Q: What does r2SCAN with HSE06 band edges give for a Ho substitutional on Y (Ho$_{Y}$) in spinel Y$_2$MgS$_4$ (in the growth limit that most favours this defect)?
A: The charge-state +2 formation energy (E$_F$ at the VB maximum) is 0.35 eV, the charge-state +1 formation energy (E$_F$ at the VB maximum) is 0.01 eV and the charge-state 0 formation energy (E$_F$ at the VB maximum) is 0.04 eV.

Q: What does r²SCAN give for orthorhombic SrNiZn$_3$ in No. 63?
A: The average Bader charge of Sr is 1.29 e, the average Bader charge of Ni is -0.46 e and the average Bader charge of Zn is -0.28 e.

Q: What does r²SCAN give for tetragonal YHfCu in No. 139?
A: The ΔE$_f$ is -0.09 eV per atom.

Task: estimate the r2SCAN+U and HSE06 result for tetragonal LiFe(SeO$_3$)$_2$ in No. 122.
Answer: maximum thickness-shear electromechanical coupling coefficient k² 1.6 %, maximum effective transverse piezoelectric coefficient e$_{31}$,f 0.19 C/m² and highest figure of merit for piezoelectric energy harvesting 0.46 GPa

Q: What does r²SCAN give for hexagonal LuPdAs in No. 189?
A: The L* value is 72, the CIELAB a* (+ red, − green) is 3, the b* is 1 and the chroma C* is 3.

Q: What does HSE give for a (0 0 1)-oriented monoclinic MgMnF$_4$ surface in No. 15 (7.3 Å thick film)?
A: The calculated band gap is 5.21 eV.

Q: What does r2SCAN+rVV10 give for orthorhombic ThMnPo$_3$ in No. 63?
A: The shear modulus G is 24 GPa and the modulus of elasticity is 64 GPa.

Task: estimate the r²SCAN result for tetragonal Sc$_4$Ag$_3$Zn in No. 123.
Answer: PDOS(E$_F$) of scandium 3d orbitals per eV per atom of Sc 0.90, PDOS(E$_F$) of silver 4d orbitals per eV per atom of Ag 0.057 and PDOS(E$_F$) of zinc 3d orbitals per eV per atom of Zn 0.017

Q: What does r²SCAN give for a (1 0 $\bar{1}$)-oriented monoclinic Sc$_6$PTe$_3$Se$_2$ surface in No. 12 (Sc termination above 2 Sc)?
A: The E$_{surf}$ is 0.55 J m-2.

Task: estimate the PET-OMAD-S (machine-learned potential) result for rhombohedral Au$_2$PdSn in No. 160.
Answer: lowest optical-branch frequency at the BZ center (negative for an imaginary mode) 71.75 cm^-1

Q: What does r²SCAN give for Ti5ZnBi2 in I4/mcm?
A: The PDOS(E$_F$) of titanium 3d orbitals per eV per atom of Ti is 0.88, the PDOS(E$_F$) of zinc 3d orbitals per eV per atom of Zn is 0.021, the PDOS(E$_F$) of bismuth 6s orbitals per eV per atom of Bi is 0.006 and the PDOS(E$_F$) of bismuth 6p orbitals per eV per atom of Bi is 0.053.

Q: What does r²SCAN give for M-fergusonite DyTaO$_4$?
A: The maximum polar-mode LO frequency ω$_{LO}$ is 834 cm^-1.

Q: What does r2SCAN+U give for Rb2CoPu3O12 in P-1?
A: The average Bader charge of Rb is 0.91 e, the average Bader charge of Co is 1.77 e, the average Bader charge of Pu is 2.69 e and the average Bader charge of O is -0.97 e.

Q: What does r2SCAN+U shifted to the HSE06 gap give for orthorhombic NbMoO$_4$ in No. 65?
A: The refractive index at 589 nm for light polarized along a is 3.44, the RI at 589 nm (along b) is 2.62 and the RI at 589 nm (along c) is 2.86.

Task: estimate the r2SCAN+rVV10 result for monoclinic Sn$_2$O(C$_4$O$_4$)·H$_2$O in No. 12.
Answer: Pugh's ratio B/G 2.27, longitudinal acoustic velocity 3.93 km s⁻¹, transverse sound velocity 2.07 km s⁻¹, average speed of sound 2.32 km s⁻¹, Debye temperature (Θ$_D$) 299 K and κ$_{min}$ 0.85 W/(m K)

Task: estimate the r²SCAN result for rhombohedral BaCuZn$_2$ in No. 166.
Answer: cell volume per atom 23.5 Å³/atom

Q: What does r2SCAN+rVV10 give for Pb2GeBr6 in P-31m?
A: The calculated minimum vertical band gap is 2.458 eV.

Task: estimate the r2SCAN+rVV10 result for monoclinic PdTaF$_6$ in No. 12.
Answer: electron effective mass parallel to the layers 33 mₑ, electron density-of-states effective mass 28 mₑ, conduction-band effective DOS at 300 K 3.7e+21 cm⁻³, gap to the next-higher conduction band in the same spin channel 0.90 eV, hole DOS mass m$_{dh}$ 30 mₑ and valence-band effective DOS at 300 K 4.1e+21 cm⁻³

Q: What does r2SCAN, corrected for spin-orbit coupling give for orthorhombic SbSBr in No. 62?
A: The ΔE$_f$ is -0.50 eV per atom.

Q: What does r²SCAN give for MgAu6Sn in P4/mmm?
A: The maximum ρλ over the transport axes is 12.4 ×10⁻¹⁶ Ω m².

Task: estimate the r²SCAN result for orthorhombic LaMgGa in No. 62.
Answer: PDOS(E$_F$) of lanthanum 5d orbitals per eV per atom of La 0.36, PDOS(E$_F$) of lanthanum 4f orbitals per eV per atom of La 0.047, PDOS(E$_F$) of gallium 4s orbitals per eV per atom of Ga 0.015 and PDOS(E$_F$) of gallium 4p orbitals per eV per atom of Ga 0.22

Q: What does GAM give for orthorhombic Ta$_3$AsP$_2$ in No. 43?
A: The B$_0$ is 209 GPa.

As measured, ZnSe0.8S0.2 (P63mc) has a band gap of 2.84 eV (nanostructure, UV-vis absorption edge).
Task: estimate the HSE result for rhombohedral ordered ZnSe$_{0.8}$S$_{0.2}$ in No. 160.
Answer: calculated minimum direct band gap 2.45 eV and calculated energy gap including spin-orbit interaction 2.32 eV

Q: What does r2SCAN+U+rVV10 give for rhombohedral Rb$_2$CaMnI$_6$ in No. 148?
A: The cell volume per atom is 40.6 Å³/atom.

Q: What does r2SCAN+U give for RbV(HPO3)2 in Cmc21?
A: The B$_0$ is 51 GPa.

When YCuSi (P63/mmc) is measured, the volume is 18.49 Å³/atom (diffraction).
Q: What does r²SCAN give for tetragonal YCuSi in No. 129?
A: The cell volume per atom is 18.3 Å³/atom.

Q: What does HSE give for tetragonal Ba$_2$Sc$_2$Bi$_2$S in No. 139?
A: The maximum magnitude of the atomic-sphere moment μ(Sc) is 0.22 μ_B.

Task: estimate the r²SCAN result for a (1 1 1)-oriented double perovskite LiBa$_2$OsO$_6$ surface (a half layer of Li termination above BaO$_3$).
Answer: local magnetic moment of the topmost Os atoms 0.39 μ_B

Task: estimate the r²SCAN result for CeNi4Cd in F-43m.
Answer: saturation magnetization 0.008 T and P(E$_F$) -8 %

Task: estimate the r²SCAN result for Eu4Cd2TlPb in P4/mmm.
Answer: mean Bader atomic volume of europium 23.3 Å3, mean Bader atomic volume of cadmium 34.3 Å3, mean Bader atomic volume of thallium 40.4 Å3 and mean Bader atomic volume of lead 43.2 Å3

Task: estimate the r²SCAN result for orthorhombic Ca$_2$PtGe in No. 38.
Answer: electric field gradient V$_{zz}$ at Ge -2.54 ×10²¹ V/m², magnitude of the Ge quadrupole coupling constant 12.0 MHz and highest-frequency Ge NQR line 1.95 MHz

Q: What does r²SCAN give for tetragonal Ni$_6$AlGe in No. 123?
A: The maximum ρλ over the transport axes is 13.6 ×10⁻¹⁶ Ω m².